First-principles data

Compound	Symmetry	Functional	Result	experiment
TbCr2Si2	I4/mmm	r2SCAN	net magnetic moment excluding 4f moments 0.00 μB per formula unit	-
orthorhombic GdNi intermetallic	Cmcm	PBE0	formation enthalpy -0.32 eV atom⁻¹	formation enthalpy -0.31 eV per atom (by direct synthesis calorimetry)
ZrNiSi	P-62m	mBEEF	formation enthalpy -0.82 eV atom⁻¹	-
tetragonal SrAgZnGa2 intermetallic	I-4m2	r2SCAN+SOC	V/N 21.0 Å³ per atom	-
La3Rh2Pt2Ge4	Immm	r2SCAN	ħω_p (intraband, unscreened) 2.81 eV; minimum principal-axis bare plasma energy ħω_p,min 2.38 eV; lowest plasmon energy 13.11 eV; percentage of solar radiation absorbed by an opaque slab 50 %; luminous transmittance T_lum for a 10 nm thin film 36 %; hyperbolic window width 0.00 eV	-
C16H18Br2N2NiO2S4	P-1	r2SCAN+rVV10	hull distance 265 meV atom⁻¹; cohesive energy per atom 4.57 eV atom⁻¹; crystal density 1.93 g/cm³	-
orthorhombic iron nickel germanide Fe5Ni6Ge	Immm	r2SCAN	d ln M/d ln V 0.63; modulus of hydrostatic compression 183 GPa	-
orthorhombic Ce3Os intermetallic	Pnma	r2SCAN	net spin moment with SOC 3.45 μB per formula unit	-